Simulation summary

Within RPBE, body-centered cubic elemental potassium is found to have a density of states within about 0.2 eV of the Fermi level of 0.648 states/eV per atom, a mean Fermi velocity of 9.326 10⁵ m/s, a Drude plasma energy (mean over directions) of 4.620 eV and a resistivity times mean free path, ρλ (mean over directions) of 21.00 10⁻¹⁶ Ω m². Experiment gives it a plasma energy of 3.9 eV.

A film, in (001) orientation, of Co3Fe (film thickness ~8 Å, {111}-oriented with respect to the parent cubic axes, Mn in place of the outermost Fe) was studied in DFT-PBEsol, where its density of states within about 0.2 eV of the Fermi level equals 1.284 states/eV per atom, its spin polarisation near the Fermi level equals -33.08 % and its largest spin moment on one atom equals 2.833 μB.

Ti3NbN4 [P4/mmm] was studied in PBE+SOC, where its density of states within about 0.2 eV of the Fermi level equals 0.411 states/eV per atom.

Within DFT-r2SCAN, δ-hafnium(III) nitride is found to have a density of states within about 0.2 eV of the Fermi level of 0.300 states/eV per atom, a mean Fermi velocity of 11.06 10⁵ m/s, a Drude plasma energy (mean over directions) of 9.329 eV and a resistivity times mean free path, ρλ (mean over directions) of 6.589 10⁻¹⁶ Ω m². Measurements on HfN (Fm-3m) find a plasma energy of 7.3 eV (film, 295 K, Drude-Lorentz fit to published optical spectra).